Measured properties

| composition | volume of the unit cell [Å³], measured |
|---|---|
| C4H5O2 (P-1, Z = 2, 100 K, diffraction) | 193.9 |
| La2Hf2O7 (pyrochlore, Fd-3m, Z = 8) | 1253 |
| HfW2 (Fd-3m, 24 atoms per cell, diffraction) | 436 |
| NdVGe3 (P63/mmc, 10 atoms per cell, polycrystal, powder X-ray diffraction) | 188.6 |
| YbC6 (first-stage intercalation compound, hexagonal, P63/mmc, 14 atoms per cell, diffraction) | 147.8 |
| CeVO4 (wakefieldite, I41/amd, Z = 4) | 350.9 |
| LaSbTe (P4/nmm, Z = 2, single crystal, 273 K, single-crystal X-ray diffraction) | 185.1 |
| RbEr2Cu3S5 (Cmcm, 44 atoms per cell, diffraction) | 892.5 |
| NaFeF3 (Pnma, Z = 4, 2 K, neutron powder diffraction) | 241.8 |
| B4C (R-3m, hexagonal axes, Z = 9) | 327.8 |
| Ce3Ni2Sn7 (Cmmm, Z = 2, diffraction) | 569.1 |
| TlAgSe (Pnma, Z = 4) | 301.3 |